{"formula": "Rh14ZnAl", "sg": "P4/mmm", "xc": "r2SCAN", "net magnetic moment [μB/atom]": 0.00}
{"formula": "YbV4O8", "sg": "P2_1/c", "xc": "r2SCAN", "net magnetic moment [μB/atom]": 0.46}
{"formula": "Zr2Ta3Ge4", "sg": "P2_1/c", "xc": "r2SCAN", "net magnetic moment [μB/atom]": 0.00}
{"formula": "K3NpTi2Te6", "sg": "C2/m", "xc": "r2SCAN+rVV10", "net magnetic moment [μB/atom]": 0.50}
{"formula": "BaInAlTe4", "sg": "P4/nbm", "xc": "r2SCAN", "net magnetic moment [μB/atom]": 0.00}
{"formula": "TiAl3-type VPt3", "case": "+1.5% [110] uniaxial strain, lateral dimensions fixed", "xc": "r2SCAN+D3(BJ)", "net magnetic moment [μB/atom]": 0.26, "experimental value": "unstrained VPt3 (I4/mmm): saturation moment per atom 0.025 μB (4.2 K, high-field magnetization to 150 kOe)"}
{"formula": "W4Ru3Co", "sg": "I4/mmm", "case": "on the lattice of Ta4Ru3Co", "xc": "r2SCAN", "net magnetic moment [μB/atom]": 0.25}
{"formula": "CdMnSe2", "sg": "Pmm2", "xc": "LDA", "remark": "not the ground state", "net magnetic moment [μB/atom]": 1.25}